Computed values

r2SCANh predicts that CdZn2S3 (Cc) has a calculated E_gap of 2.83 eV.
r2SCAN+rVV10 predicts that Pr3NbO4Cl6 (No. 176) (remark: 4f levels left out) has a calculated E_gap of 3.59 eV.
AM05 gives alpha-KTe (at 0.5 GPa) (remark: doubtful: differences from other cells or methods may come from unequal k-meshes, smearings or other settings) a calculated E_gap of 0.00 eV.
HSE06 gives KTlZnB2O5 (No. 2) a calculated E_gap of 4.55 eV.
HSE12s predicts that 1T-NbSe2 has a calculated E_gap of 0.00 eV. Experimentally, NbSe2 (trigonal prismatic polymorph) has a band gap of 0 eV (a metal, no gap).
HSE06 gives Be2GeO4 (No. 7) a calculated E_gap of 6.01 eV.
HSEsol gives ZnAs2 (Pa-3) a calculated E_gap of 0.00 eV. In the lab, ZnAs2 (P21/c) shows a band gap of 0.92 eV.
r2SCAN gives Ni4P3S5 (R3) a calculated E_gap of 0.00 eV.
HSE06 gives delafossite AgAlO2 (R-3m) a calculated E_gap of 2.83 eV. Experiment gives it an optical gap of 3.6 eV (powder, diffuse reflectance).
HSE06 gives Rb2LiNbS4 (rubidium lithium niobium sulfide) (No. 70) a calculated E_gap of 3.13 eV.
HISS gives Hf4TaW3Si4 (hafnium tantalum tungsten silicide) (No. 121) (-2.25% biaxial strain in the (001) plane) a calculated E_gap of 0.00 eV.
PBEsol gives Nb2AuC (niobium gold carbide) (No. 166) (+1.5% biaxial strain in the (10-10) plane) a calculated E_gap of 0.00 eV.
HSE06 predicts that Tl4Al2SiTe2S5 (No. 2) has a calculated E_gap of 1.50 eV.
HSE06 gives CaCr2Te4 (calcium chromium telluride) (No. 227) a calculated E_gap of 0.90 eV.
r2SCAN+SOC gives BaAg2InSe4 (I-42m) a calculated E_gap of 0.00 eV.
r2SCAN gives Hf6CN2 (No. 162) a calculated E_gap of 0.00 eV.